CrB3 (space group R-3m, no. 166); PET-OMAD-S (machine-learned potential); lowest zone-center optical phonon frequency (negative if imaginary) 261.8 cm⁻¹; mean linear thermal expansivity at 300 K 2.451 10⁻⁶/K; mode-averaged Grüneisen parameter at T = 300 K 0.570; Cp (300 K) 58.96 J/(mol K); entropy at 298.15 K 40.76 J/(mol K)
TiSi4C5 (space group Imm2); PET-OMAD-S (machine-learned potential); lowest zone-center optical phonon frequency (negative if imaginary) 165.1 cm⁻¹; mean linear thermal expansivity at 300 K 1.865 10⁻⁶/K; mode-averaged Grüneisen parameter at T = 300 K 0.489; Cp (300 K) 149.1 J/(mol K); entropy at 298.15 K 108.6 J/(mol K)
InAlBP3 (space group Cm); PBEsol; lowest zone-center optical phonon frequency (negative if imaginary) 86.67 cm⁻¹; mean linear thermal expansivity at 300 K 3.844 10⁻⁶/K; mode-averaged Grüneisen parameter at T = 300 K 0.598; Cp (300 K) 120.48 J/(mol K); entropy at 298.15 K 131.82 J/(mol K)
Zr2AlN (space group R-3m, no. 166); r²SCAN; lowest zone-center optical phonon frequency (negative if imaginary) 134.5 cm⁻¹; mean linear thermal expansivity at 300 K 7.788 10⁻⁶/K; mode-averaged Grüneisen parameter at T = 300 K 1.548; Cp (300 K) 87.32 J/(mol K); entropy at 298.15 K 97.88 J/(mol K)
KCuTe (space group P63/mmc); PET-OMAD-S (machine-learned potential); lowest zone-center optical phonon frequency (negative if imaginary) 39.34 cm⁻¹; mean linear thermal expansivity at 300 K 24.90 10⁻⁶/K; α_⊥c(300 K) 11.52 10⁻⁶/K; c-axis coefficient of thermal expansion (CTE) at 300 K 51.66 10⁻⁶/K; mode-averaged Grüneisen parameter at T = 300 K 1.361; Cp (300 K) 75.03 J/(mol K)
NbSi4C5 (space group I-4m2, no. 119); PBEsol; lowest zone-center optical phonon frequency (negative if imaginary) 124.7 cm⁻¹; mean linear thermal expansivity at 300 K 0.631 10⁻⁶/K; mode-averaged Grüneisen parameter at T = 300 K 0.173; Cp (300 K) 155.2 J/(mol K); entropy at 298.15 K 131.8 J/(mol K)
D022 titanium trialuminide (TiAl3); PBEsol; lowest zone-center optical phonon frequency (negative if imaginary) 202.6 cm⁻¹; mean linear thermal expansivity at 300 K 10.54 10⁻⁶/K; α_⊥c(300 K) 10.59 10⁻⁶/K; c-axis coefficient of thermal expansion (CTE) at 300 K 10.46 10⁻⁶/K; mode-averaged Grüneisen parameter at T = 300 K 1.493; Cp (300 K) 89.92 J/(mol K); vs expt.: linear thermal expansion coefficient 10.65 10⁻⁶/K (293 to 1143 K), linear thermal expansion coefficient 14 10⁻⁶/K, heat capacity 98.38 J/(mol K) (298 K)
PdCuSc2 (space group Fm-3m, no. 225); PET-OMAD-S (machine-learned potential); lowest zone-center optical phonon frequency (negative if imaginary) 83.79 cm⁻¹; mean linear thermal expansivity at 300 K 13.75 10⁻⁶/K; mode-averaged Grüneisen parameter at T = 300 K 1.837; Cp (300 K) 97.40 J/(mol K); entropy at 298.15 K 150.32 J/(mol K)
CdAlBiS (space group R3m, no. 160); PET-OMAD-S (machine-learned potential); lowest zone-center optical phonon frequency (negative if imaginary) 35.69 cm⁻¹; mean linear thermal expansivity at 300 K 7.993 10⁻⁶/K; α_⊥c(300 K) 11.18 10⁻⁶/K; c-axis coefficient of thermal expansion (CTE) at 300 K 1.613 10⁻⁶/K; mode-averaged Grüneisen parameter at T = 300 K 0.800; Cp (300 K) 93.24 J/(mol K)
cristobalite-type BPO4 (space group I-4); r²SCAN; lowest zone-center optical phonon frequency (negative if imaginary) 237.2 cm⁻¹; mean linear thermal expansivity at 300 K 6.638 10⁻⁶/K; α_⊥c(300 K) 11.14 10⁻⁶/K; mode-averaged Grüneisen parameter at T = 300 K 0.580; Cp (300 K) 77.64 J/(mol K); entropy at 298.15 K 61.02 J/(mol K); vs expt.: linear thermal expansion coefficient 9 10⁻⁶/K (298 to 1273 K), linear thermal expansion coefficient 12.9 10⁻⁶/K (powder, in the basal plane, 298 to 1173 K, high-temperature X-ray diffraction)
RuCuP (space group F-43m); r²SCAN; lowest zone-center optical phonon frequency (negative if imaginary) 214.0 cm⁻¹; mean linear thermal expansivity at 300 K 8.983 10⁻⁶/K; mode-averaged Grüneisen parameter at T = 300 K 1.950; Cp (300 K) 69.24 J/(mol K); entropy at 298.15 K 83.43 J/(mol K)
Hf3TaN (space group Pm-3m, no. 221); r²SCAN; lowest zone-center optical phonon frequency (negative if imaginary) 120.0 cm⁻¹; mean linear thermal expansivity at 300 K 5.579 10⁻⁶/K; mode-averaged Grüneisen parameter at T = 300 K 1.401; Cp (300 K) 113.65 J/(mol K); entropy at 298.15 K 167.70 J/(mol K)
Cu2Si (space group Immm, no. 71); r²SCAN; lowest zone-center optical phonon frequency (negative if imaginary) 140.3 cm⁻¹; mean linear thermal expansivity at 300 K 19.54 10⁻⁶/K; mode-averaged Grüneisen parameter at T = 300 K 2.625; Cp (300 K) 73.50 J/(mol K); entropy at 298.15 K 94.23 J/(mol K)
Li2PdSb (space group F-43m); PET-OMAD-S (machine-learned potential); lowest zone-center optical phonon frequency (negative if imaginary) 135.4 cm⁻¹; mean linear thermal expansivity at 300 K 19.51 10⁻⁶/K; mode-averaged Grüneisen parameter at T = 300 K 1.734; Cp (300 K) 92.52 J/(mol K); entropy at 298.15 K 122.80 J/(mol K)
antifluorite potassium sulfide (K2S); LDA; lowest zone-center optical phonon frequency (negative if imaginary) 133.7 cm⁻¹; mean linear thermal expansivity at 300 K 22.94 10⁻⁶/K; mode-averaged Grüneisen parameter at T = 300 K 1.268; Cp (300 K) 73.92 J/(mol K); entropy at 298.15 K 114.36 J/(mol K); vs expt.: heat capacity 74.7 J/(mol K) (298 K)
MgTaPt2 (space group P4/mmm, no. 123); PET-OMAD-S (machine-learned potential); lowest zone-center optical phonon frequency (negative if imaginary) 89.77 cm⁻¹; mean linear thermal expansivity at 300 K 11.79 10⁻⁶/K; mode-averaged Grüneisen parameter at T = 300 K 2.326; Cp (300 K) 96.68 J/(mol K); entropy at 298.15 K 141.44 J/(mol K)
TaRhPt2 (space group P4/mmm, no. 123); PBEsol; lowest zone-center optical phonon frequency (negative if imaginary) 97.43 cm⁻¹; mean linear thermal expansivity at 300 K 7.859 10⁻⁶/K; mode-averaged Grüneisen parameter at T = 300 K 2.602; Cp (300 K) 98.84 J/(mol K); entropy at 298.15 K 149.44 J/(mol K)
half-Heusler YNiBi (space group F-43m); PBEsol; lowest zone-center optical phonon frequency (negative if imaginary) 152.3 cm⁻¹; mean linear thermal expansivity at 300 K 11.40 10⁻⁶/K; mode-averaged Grüneisen parameter at T = 300 K 1.685; Cp (300 K) 73.20 J/(mol K); entropy at 298.15 K 112.11 J/(mol K)
Nb3W5 (space group Im-3m, no. 229); PBEsol; lowest zone-center optical phonon frequency (negative if imaginary) 142.8 cm⁻¹; mean linear thermal expansivity at 300 K 4.887 10⁻⁶/K; mode-averaged Grüneisen parameter at T = 300 K 1.633; Cp (300 K) 191.20 J/(mol K); entropy at 298.15 K 250.64 J/(mol K)
wurtzite aluminum arsenide (AlAs) (space group P63mc, no. 186); r²SCAN; lowest zone-center optical phonon frequency (negative if imaginary) 76.61 cm⁻¹; mean linear thermal expansivity at 300 K 4.146 10⁻⁶/K; α_⊥c(300 K) 4.174 10⁻⁶/K; c-axis coefficient of thermal expansion (CTE) at 300 K 4.092 10⁻⁶/K; mode-averaged Grüneisen parameter at T = 300 K 0.596; Cp (300 K) 44.00 J/(mol K); vs expt.: AlAs (F-43m): linear thermal expansion coefficient 4.28 10⁻⁶/K (300 K, handbook value), Grüneisen parameter 0.66 (high-temperature value, thermal expansion), heat capacity 46 J/(mol K) (single crystal); AlAs (sphalerite, F-43m): linear thermal expansion coefficient 5.2 10⁻⁶/K (300 to 1100 K, mean, from lattice parameter data)
MgAl2Se4 (space group P-42m, no. 111); PET-OMAD-S (machine-learned potential); lowest zone-center optical phonon frequency (negative if imaginary) 81.73 cm⁻¹; mean linear thermal expansivity at 300 K 10.91 10⁻⁶/K; mode-averaged Grüneisen parameter at T = 300 K 0.855; Cp (300 K) 160.02 J/(mol K); entropy at 298.15 K 226.80 J/(mol K)
Heusler HfRu2Sn (space group Fm-3m, no. 225); PET-OMAD-S (machine-learned potential); lowest zone-center optical phonon frequency (negative if imaginary) 161.2 cm⁻¹; mean linear thermal expansivity at 300 K 7.032 10⁻⁶/K; mode-averaged Grüneisen parameter at T = 300 K 1.788; Cp (300 K) 95.16 J/(mol K); entropy at 298.15 K 126.44 J/(mol K)
Sr3SSe2 (space group Immm); r²SCAN; lowest zone-center optical phonon frequency (negative if imaginary) 91.22 cm⁻¹; mean linear thermal expansivity at 300 K 13.40 10⁻⁶/K; mode-averaged Grüneisen parameter at T = 300 K 1.415; Cp (300 K) 146.82 J/(mol K); entropy at 298.15 K 230.82 J/(mol K)
InGaSb2 (space group P3m1); PET-OMAD-S (machine-learned potential); lowest zone-center optical phonon frequency (negative if imaginary) 34.00 cm⁻¹; mean linear thermal expansivity at 300 K 2.877 10⁻⁶/K; α_⊥c(300 K) 8.575 10⁻⁶/K; c-axis coefficient of thermal expansion (CTE) at 300 K -8.518 10⁻⁶/K; mode-averaged Grüneisen parameter at T = 300 K 0.298; Cp (300 K) 96.28 J/(mol K)